Within DFT (r2SCAN), triclinic rubidium niobate (RbNbO3) is found to have a vib. entropy (50 K) of 19.0 J/(mol K), a vib. entropy (100 K) of 46.5 J/(mol K), a vib. entropy (200 K) of 93.5 J/(mol K), a vib. entropy (298 K) of 130.0 J/(mol K), a vib. entropy (600 K) of 206.0 J/(mol K) and a vib. entropy (1000 K) of 267.0 J/(mol K).
Cr1 Na3 Np3 S8 (space group R-3m) was studied in DFT (r2SCAN), where its ΔE_hull equals 47 meV atom⁻¹, its cohesive energy Ec equals 4.61 eV atom⁻¹, its DOS at the Fermi level equals 0.18 per eV per atom, its Sommerfeld constant without mass enhancement equals 6.3 mJ/(mol K²), its volumetric mass density equals 5.05 g/cm³ and its heat of formation with spin-orbit effects included equals -1.694 eV atom⁻¹.
Within PBEsol+DMFT, the (001) surface of NbMn4P2 (space group P42/mnm) (3.6 Å film) is found to have a Sommerfeld parameter γ of 53.046 mJ/(mol K²).
Within PBEsol+DMFT, Co4AgTi5 (space group P4/mmm) is found to have a Sommerfeld parameter γ of 49.95 mJ/(mol K²).
Pd12 V1 Y3 (space group P4/mmm) was studied in DFT (r2SCAN), where its ΔE_hull equals 7 meV atom⁻¹, its cohesive energy Ec equals 4.86 eV atom⁻¹, its DOS at the Fermi level equals 0.38 per eV per atom, its Sommerfeld constant without mass enhancement equals 14.2 mJ/(mol K²) and its volumetric mass density equals 10.03 g/cm³.
Experimentally, In1 Ni3 (P63/mmc) has a Sommerfeld coefficient of 51.6 mJ/(mol K²) (with the phonons' share taken from Ni₃Sn, at a low temperature, from the heat capacity, on a sintered polycrystal). Within DFT (r2SCAN), In1 Ni3 (space group Pmmn) is found to have a ΔE_hull of 70 meV atom⁻¹, a cohesive energy Ec of 4.13 eV atom⁻¹, a DOS at the Fermi level of 0.87 per eV per atom, a Sommerfeld constant without mass enhancement of 8.24 mJ/(mol K²) and a volumetric mass density of 9.54 g/cm³.
Within r2SCAN+U, Co3Al2Si3O12 garnet is found to have a vib. entropy (50 K) of 16 J/(mol K), a vib. entropy (100 K) of 64 J/(mol K), a vib. entropy (200 K) of 188 J/(mol K), a vib. entropy (298 K) of 304 J/(mol K), a vib. entropy (600 K) of 578 J/(mol K) and a vib. entropy (1000 K) of 812 J/(mol K).
CaRh2GaGe (space group P4/nmm) was studied in DFT (r2SCAN), where its ΔE_hull equals 0.0 meV atom⁻¹, its cohesive energy Ec equals 4.76 eV atom⁻¹, its DOS at the Fermi level equals 0.39 per eV per atom, its Sommerfeld constant without mass enhancement equals 4.60 mJ/(mol K²) and its volumetric mass density equals 7.25 g/cm³.
Cl6 Hg3 S2 Zr1 (space group P21/c) was studied in r2SCAN+rVV10, where its vib. entropy (50 K) equals 96 J/(mol K), its vib. entropy (100 K) equals 208 J/(mol K), its vib. entropy (200 K) equals 368 J/(mol K), its vib. entropy (298 K) equals 476 J/(mol K), its vib. entropy (600 K) equals 679 J/(mol K) and its vib. entropy (1000 K) equals 830 J/(mol K).
Within DFT (r2SCAN), Ga2 Mg2 N4 Sr1 (space group Cm) is found to have a heat capacity at 50 K and constant volume of 22.5 J/(mol K), a heat capacity at 100 K and constant volume of 67.5 J/(mol K), a heat capacity at 200 K and constant volume of 134.1 J/(mol K), a heat capacity at 298 K and constant volume of 171.0 J/(mol K), a heat capacity at 600 K and constant volume of 207.9 J/(mol K) and a heat capacity at 1000 K and constant volume of 217.8 J/(mol K).
Within DFT (r2SCAN), Mg1 O6 Y2 Zr1 (space group P21/c) is found to have a vib. entropy (50 K) of 10 J/(mol K), a vib. entropy (100 K) of 43 J/(mol K), a vib. entropy (200 K) of 122 J/(mol K), a vib. entropy (298 K) of 193 J/(mol K), a vib. entropy (600 K) of 345 J/(mol K) and a vib. entropy (1000 K) of 467 J/(mol K).
Ag1 N1 Zr3 (space group Cmcm) was studied in r2SCAN, harmonic, where its ω_upper/ω_lower of the lowest phonon gap (r2SCAN, 1 if none) equals 1.77, its E_ZPE (r2SCAN) equals 40.5 meV atom⁻¹ and its entropy of lattice vibrations at 298 K at the r2SCAN level equals 147.5 J/(mol K).
C3 Sr1 (space group P63/mmc) was studied in PET-MAD, harmonic, at constant volume, on a structure that the potential relaxed and DFT didn't, where its MLIP harmonic CV(298 K) equals 60.4 J/(mol K).
monoclinic wolframite scandium niobate (ScNbO4) was studied in DFT (PBEsol), where its mean linear expansion coefficient α at 300 K equals 3.821 ppm/K, its thermodynamic Grüneisen parameter γth at 300 K equals 0.725, its heat capacity at 300 K under constant pressure equals 113.34 J/(mol K) and its standard entropy at 298.15 K equals 104.40 J/(mol K).
SrRhCu2 (space group R-3m) was studied in DFT (r2SCAN), where its ΔE_hull equals 40 meV atom⁻¹, its cohesive energy Ec equals 3.89 eV atom⁻¹, its DOS at the Fermi level equals 0.50 per eV per atom, its Sommerfeld constant without mass enhancement equals 4.72 mJ/(mol K²) and its volumetric mass density equals 6.59 g/cm³.
As2 B4 P1 Sb1 (space group Pmm2) was studied in DFT (r2SCAN), where its lowest ω_opt(Γ) (< 0 if imaginary) equals 142.1 cm⁻¹, its mean linear expansion coefficient α at 300 K equals 4.071 ppm/K, its thermodynamic Grüneisen parameter γth at 300 K equals 0.838, its heat capacity at 300 K under constant pressure equals 135.92 J/(mol K) and its standard entropy at 298.15 K equals 122.00 J/(mol K).